Reported measurements

formula	volume of the unit cell (lab-measured) [Å³]
Bi8Te9 (R-3m, hexagonal axes, Z = 3)	1735